Crystal  Symmetry  Theory  Remark  Result  experiment
NbO4V  I4_1md  r²SCAN+U  -  calculated E_g^dir 1.16 eV  -
ZnO  Pm-3n  HSE06  -  calculated E_g^dir 2.70 eV  ZnO (wurtzite, P63mc): band gap 3.44 eV (single crystal, 10 K, photoluminescence)
AgCoCsF6  C2/c  r²SCANh  -  calculated E_g^dir 2.38 eV; ρ 4.59 g/cm3  -
lead hafnate (PbHfO3)  Ima2  HSE06  -  calculated E_g^dir 3.83 eV  PbHfO3 (perovskite, Pbam): band gap 3.4 eV (optical measurement)
FeMoCl6  Cc  r²SCAN+U+rVV10  -  calculated E_g^dir 1.68 eV  -
BaO5PdSm2  P4/mbm  r2SCAN  4f levels left out  calculated E_g^dir 2.73 eV  -
AgF6Nb  P4_2/mcm  HSE06  -  calculated E_g^dir 4.74 eV  -
Bi2InTe4Tl  R-3m  HSE06  -  calculated E_g^dir 0.24 eV  -